1. CsIrS2 (space group R-3m): DFT (r2SCAN) mean atomic volume 22.5 A^3/atom
2. (11-20)-oriented wurtzite GaAs surface (space group P6_3mc), 12.0 Å thick film: Tersoff (force field) surface energy σ 0.92 J/m²; vs lab value: GaAs (F-43m): surface energy 0.73 J/m² (single crystal, (110) face, indentation bend fracture)
3. wurtzite BP (space group P6_3mc), biaxial ε_∥ = -1%, (0001) plane: DFT (PBEsol) (remark: without LO-TO splitting) highest phonon wavenumber at q = 0 (without LO–TO splitting) 827 cm^-1; vs lab value: unstrained BP (zinc blende, F-43m): highest zone-centre phonon 794 cm⁻¹ (300 K, Raman scattering)
4. GaAl2BN4 (space group P-6m2): r²SCAN+D4 computed minimum vertical band gap 2.075 eV
5. BaAgPdRuO5 (space group Pmmm): DFT (r2SCAN) magnetization M 0.00 Bohr magnetons per atom
6. Ti4Al2CN (space group P-3m1): DFT (PBEsol) mean atomic volume 13.2 A^3/atom
7. Ba2BiScO6 (space group Fm-3m): a calculation of effective masses (r²SCAN on HSE06's structure, without spin-orbit coupling) mean hole effective mass m_h* 2.02 m_0, m*_DOS,e 1.15 m_0, electron effective mass in the lightest direction 0.56 m_0, electron effective mass in the heaviest direction 0.56 m_0, splitting between the lowest and next conduction bands at the conduction band minimum 3.07 eV, hole DOS mass 6.75 m_0
8. GeAsS (space group C2/m): r²SCAN+D4 with independent particles and HSE06's gap polarization anisotropy of the absorption onset 1.35 eV
9. MoSe2S2 (space group R-3): DFT (r2SCAN) fraction of incident solar radiation absorbed by a flat surface 66 %, T_vis (daylight, 200 nm thick film) 3 %, median-to-maximum ratio of the plasma frequencies along the three principal axes 1, optical reflectivity at a wavelength of 555 nm 16 %, plasmonic figure of merit −ε′/ε″ at 555 nm 0.00, difference in %R between polarizations (λ = 555 nm) 3 points
10. ThHf2O6 (space group P42/mnm): DFT (PBE) magnetization M 0.00 Bohr magnetons per atom
11. Si7Ge (space group P-43m): AM05 shear modulus (VRH average) 60.64 GPa, isotropic Young's modulus in the Voigt–Reuss–Hill (VRH) scheme 148.5 GPa, ΔE_mix vs. Fd-3m Si and Fd-3m Ge 7.958 meV atom⁻¹, ν (Hill average) 0.224, Vickers hardness H_V from an empirical formula 9.157 GPa, longitudinal wave speed c_L in a polycrystal 7.894 km/s
12. HfSiC2 (space group P3m1): DFT (LDA) (remark: doubtful) ε_∞ (isotropic average) 12.16, polarization-averaged long-wavelength refractive index 3.488